We ran r2SCAN on Y3Cu6Ga5 in Immm and found that its energy above the convex hull is 10 meV atom⁻¹, its E_coh per atom is 4.03 eV atom⁻¹, its N(EF) is 0.47 per eV per atom, its Sommerfeld constant without mass enhancement is 15.7 mJ/(mol K²) and its crystallographic density Dx is 7.18 g/cc.

When La₂MnTaN₅ in Cmc2₁ is calculated with r2SCAN, the energy above the convex hull is 81 meV atom⁻¹, the E_coh per atom is 6.02 eV atom⁻¹, the N(EF) is 0.10 per eV per atom, the Sommerfeld constant without mass enhancement is 2.07 mJ/(mol K²), the crystallographic density Dx is 7.83 g/cc and the heat of formation with spin-orbit effects included is -1.246 eV atom⁻¹.

We ran r2SCAN on Au₅Sn₇ in C2/m and found that its energy above the convex hull is 66 meV atom⁻¹, its E_coh per atom is 3.38 eV atom⁻¹, its N(EF) is 0.38 per eV per atom, its Sommerfeld constant without mass enhancement is 10.7 mJ/(mol K²), its crystallographic density Dx is 10.35 g/cc and its heat of formation with spin-orbit effects included is -0.058 eV atom⁻¹.

We ran r2SCAN on Y₂IrInC in P4/mmm and found that its energy above the convex hull is 79 meV atom⁻¹, its E_coh per atom is 5.70 eV atom⁻¹, its N(EF) is 0.45 per eV per atom, its Sommerfeld constant without mass enhancement is 5.25 mJ/(mol K²), its crystallographic density Dx is 8.25 g/cc and its heat of formation with spin-orbit effects included is -0.624 eV atom⁻¹.

We ran r2SCAN on Zr2N in I41/amd and found that its energy above the convex hull is 5 meV atom⁻¹, its E_coh per atom is 6.76 eV atom⁻¹, its N(EF) is 0.41 per eV per atom, its Sommerfeld constant without mass enhancement is 2.91 mJ/(mol K²) and its crystallographic density Dx is 6.62 g/cc.

When Ni2Pt9In in P4/mmm is calculated with r2SCAN, the energy above the convex hull is 24 meV atom⁻¹, the E_coh per atom is 5.42 eV atom⁻¹, the N(EF) is 1.06 per eV per atom, the Sommerfeld constant without mass enhancement is 29.9 mJ/(mol K²), the crystallographic density Dx is 18.44 g/cc and the heat of formation with spin-orbit effects included is -0.169 eV atom⁻¹.

When HfNiPt₂ in P4/mmm is calculated with r2SCAN, the energy above the convex hull is 0.0 meV atom⁻¹, the E_coh per atom is 6.56 eV atom⁻¹, the N(EF) is 0.11 per eV per atom, the Sommerfeld constant without mass enhancement is 1.00 mJ/(mol K²), the crystallographic density Dx is 17.33 g/cc and the heat of formation with spin-orbit effects included is -0.950 eV atom⁻¹.

We ran r2SCAN on Hf₅Ga₆ in Cmmm and found that its energy above the convex hull is 41 meV atom⁻¹, its E_coh per atom is 4.98 eV atom⁻¹, its N(EF) is 0.45 per eV per atom, its Sommerfeld constant without mass enhancement is 11.6 mJ/(mol K²), its crystallographic density Dx is 10.88 g/cc and its heat of formation with spin-orbit effects included is -0.543 eV atom⁻¹.

We ran r2SCAN on PtRh5S8 in F-43m and found that its energy above the convex hull is 78 meV atom⁻¹, its E_coh per atom is 4.57 eV atom⁻¹, its N(EF) is 0.54 per eV per atom, its Sommerfeld constant without mass enhancement is 17.8 mJ/(mol K²), its crystallographic density Dx is 6.74 g/cc and its heat of formation with spin-orbit effects included is -0.531 eV atom⁻¹.

We ran r2SCAN on LaRh2B2 in Fddd and found that its energy above the convex hull is 0.0 meV atom⁻¹, its E_coh per atom is 6.20 eV atom⁻¹, its N(EF) is 0.38 per eV per atom, its Sommerfeld constant without mass enhancement is 4.45 mJ/(mol K²) and its crystallographic density Dx is 8.06 g/cc.

We ran r2SCAN on BaCaAu₂In in I4̄m2 and found that its energy above the convex hull is 57 meV atom⁻¹, its E_coh per atom is 3.40 eV atom⁻¹, its N(EF) is 0.55 per eV per atom, its Sommerfeld constant without mass enhancement is 6.50 mJ/(mol K²), its crystallographic density Dx is 8.12 g/cc and its heat of formation with spin-orbit effects included is -0.734 eV atom⁻¹.

When BaScB₁₂ in Fm3̄m is calculated with r2SCAN, the energy above the convex hull is 86 meV atom⁻¹, the E_coh per atom is 6.11 eV atom⁻¹, the N(EF) is 0.10 per eV per atom, the Sommerfeld constant without mass enhancement is 3.4 mJ/(mol K²) and the crystallographic density Dx is 3.59 g/cc.

We ran r2SCAN on La₂Pt₄AlSn₃ in P4̄m2 and found that its energy above the convex hull is 43 meV atom⁻¹, its E_coh per atom is 5.42 eV atom⁻¹, its N(EF) is 0.52 per eV per atom, its Sommerfeld constant without mass enhancement is 12.3 mJ/(mol K²), its crystallographic density Dx is 10.89 g/cc and its heat of formation with spin-orbit effects included is -1.000 eV atom⁻¹.

We ran r2SCAN+rVV10 on SrBi₃ in C2/m and found that its energy above the convex hull is 39 meV atom⁻¹, its E_coh per atom is 2.90 eV atom⁻¹, its N(EF) is 0.24 per eV per atom, its Sommerfeld constant without mass enhancement is 2.24 mJ/(mol K²), its crystallographic density Dx is 8.57 g/cc and its heat of formation with spin-orbit effects included is -0.504 eV atom⁻¹. Experimentally, SrBi3 (Pm-3m) has a Sommerfeld coefficient of 10.24 mJ/(mol K²) (from the heat capacity, on a single crystal).

We ran r2SCAN on Mg4AgGa2 in Cmmm and found that its energy above the convex hull is 63 meV atom⁻¹, its E_coh per atom is 2.31 eV atom⁻¹, its N(EF) is 0.30 per eV per atom, its Sommerfeld constant without mass enhancement is 5.04 mJ/(mol K²) and its crystallographic density Dx is 4.09 g/cc.

We ran r2SCAN on TiSe2 in Fd-3m and found that its energy above the convex hull is 21 meV atom⁻¹, its E_coh per atom is 4.52 eV atom⁻¹, its N(EF) is 0.04 per eV per atom, its Sommerfeld constant without mass enhancement is 0.30 mJ/(mol K²) and its crystallographic density Dx is 5.05 g/cc. Experiment gives TiSe2 (P-3m1) a cohesive energy of 4.49 eV per atom (heats of formation). Experiment gives TiSe2 (hexagonal, P-3m1) a density of 5.26 g/cm³.

We ran r2SCAN+rVV10 on MgIn₁₂Bi₇ in R3̄ and found that its energy above the convex hull is 81 meV atom⁻¹, its E_coh per atom is 2.54 eV atom⁻¹, its N(EF) is 0.42 per eV per atom, its Sommerfeld constant without mass enhancement is 20.0 mJ/(mol K²), its crystallographic density Dx is 8.26 g/cc and its heat of formation with spin-orbit effects included is 0.025 eV atom⁻¹.

When Sc3ZrMn8 in P1 is calculated with r2SCAN, the energy above the convex hull is 24 meV atom⁻¹, the E_coh per atom is 3.76 eV atom⁻¹, the N(EF) is 0.81 per eV per atom, the Sommerfeld constant without mass enhancement is 22.9 mJ/(mol K²) and the crystallographic density Dx is 5.52 g/cc.

When Ag₈BSe₆ in Pmn2₁ is calculated with r2SCAN, the energy above the convex hull is 0.0 meV atom⁻¹, the E_coh per atom is 3.10 eV atom⁻¹, the N(EF) is 0.55 per eV per atom, the Sommerfeld constant without mass enhancement is 19.7 mJ/(mol K²) and the crystallographic density Dx is 7.14 g/cc.

When Ti₈AlSn₂ in C2/m is calculated with r2SCAN, the energy above the convex hull is 64 meV atom⁻¹, the E_coh per atom is 4.61 eV atom⁻¹, the N(EF) is 0.70 per eV per atom, the Sommerfeld constant without mass enhancement is 18.3 mJ/(mol K²), the crystallographic density Dx is 5.47 g/cc and the heat of formation with spin-orbit effects included is -0.280 eV atom⁻¹.

When Sr₁₂Au₆Sn in Im3̄ is calculated with r2SCAN, the energy above the convex hull is 63 meV atom⁻¹, the E_coh per atom is 2.99 eV atom⁻¹, the N(EF) is 0.74 per eV per atom, the Sommerfeld constant without mass enhancement is 33.1 mJ/(mol K²), the crystallographic density Dx is 5.76 g/cc and the heat of formation with spin-orbit effects included is -0.608 eV atom⁻¹.

We ran r2SCAN+rVV10 on Ta2PdS6 in C2/m and found that its energy above the convex hull is 0.0 meV atom⁻¹, its E_coh per atom is 5.38 eV atom⁻¹, its N(EF) is 0.07 per eV per atom, its Sommerfeld constant without mass enhancement is 1.53 mJ/(mol K²), its crystallographic density Dx is 6.25 g/cc and its heat of formation with spin-orbit effects included is -0.978 eV atom⁻¹.

When NiCoSe₄ in P2/m is calculated with r2SCAN+rVV10, the energy above the convex hull is 10 meV atom⁻¹, the E_coh per atom is 3.80 eV atom⁻¹, the N(EF) is 0.33 per eV per atom, the Sommerfeld constant without mass enhancement is 4.62 mJ/(mol K²) and the crystallographic density Dx is 6.72 g/cc.

We ran r2SCAN on Mn5Rh6Al in Immm and found that its energy above the convex hull is 1 meV atom⁻¹, its E_coh per atom is 4.93 eV atom⁻¹, its N(EF) is 0.47 per eV per atom, its Sommerfeld constant without mass enhancement is 13.2 mJ/(mol K²) and its crystallographic density Dx is 9.18 g/cc.

We ran r2SCAN on Ru3CuGa4 in Pmmm and found that its energy above the convex hull is 10 meV atom⁻¹, its E_coh per atom is 4.59 eV atom⁻¹, its N(EF) is 0.23 per eV per atom, its Sommerfeld constant without mass enhancement is 4.40 mJ/(mol K²) and its crystallographic density Dx is 9.94 g/cc.

When ScTa3C4 in Cmmm is calculated with r2SCAN, the energy above the convex hull is 0.0 meV atom⁻¹, the E_coh per atom is 8.10 eV atom⁻¹, the N(EF) is 0.26 per eV per atom, the Sommerfeld constant without mass enhancement is 4.88 mJ/(mol K²), the crystallographic density Dx is 11.66 g/cc and the heat of formation with spin-orbit effects included is -0.802 eV atom⁻¹.

When Co₃InSn₂ in P6/mmm is calculated with r2SCAN, the energy above the convex hull is 34 meV atom⁻¹, the E_coh per atom is 3.82 eV atom⁻¹, the N(EF) is 0.31 per eV per atom, the Sommerfeld constant without mass enhancement is 4.38 mJ/(mol K²), the crystallographic density Dx is 8.53 g/cc and the heat of formation with spin-orbit effects included is 0.031 eV atom⁻¹.

When KPdI₆ in C2/m is calculated with r2SCAN+rVV10, the energy above the convex hull is 102 meV atom⁻¹, the E_coh per atom is 2.20 eV atom⁻¹, the N(EF) is 0.61 per eV per atom, the Sommerfeld constant without mass enhancement is 11.44 mJ/(mol K²), the crystallographic density Dx is 5.09 g/cc and the heat of formation with spin-orbit effects included is -0.445 eV atom⁻¹.

When Mg₂PtAg in P4/mmm is calculated with r2SCAN, the energy above the convex hull is 26 meV atom⁻¹, the E_coh per atom is 3.55 eV atom⁻¹, the N(EF) is 0.36 per eV per atom, the Sommerfeld constant without mass enhancement is 3.40 mJ/(mol K²), the crystallographic density Dx is 8.70 g/cc and the heat of formation with spin-orbit effects included is -0.536 eV atom⁻¹.

We ran r2SCAN on LuTiGe in P4/nmm and found that its energy above the convex hull is 0.0 meV atom⁻¹, its E_coh per atom is 5.08 eV atom⁻¹, its N(EF) is 0.40 per eV per atom, its Sommerfeld constant without mass enhancement is 2.85 mJ/(mol K²) and its crystallographic density Dx is 8.22 g/cc.

When ordered NiTeBr₀.₅Cl₀.₅ in Pmm2 is calculated with r2SCAN+rVV10, the energy above the convex hull is 119 meV atom⁻¹, the E_coh per atom is 3.40 eV atom⁻¹, the N(EF) is 0.34 per eV per atom, the Sommerfeld constant without mass enhancement is 2.37 mJ/(mol K²), the crystallographic density Dx is 6.01 g/cc and the heat of formation with spin-orbit effects included is -0.457 eV atom⁻¹.

When Sc₂AgGa₂ in P4/mbm is calculated with r2SCAN, the energy above the convex hull is 0.0 meV atom⁻¹, the E_coh per atom is 3.88 eV atom⁻¹, the N(EF) is 0.61 per eV per atom, the Sommerfeld constant without mass enhancement is 7.15 mJ/(mol K²) and the crystallographic density Dx is 5.94 g/cc.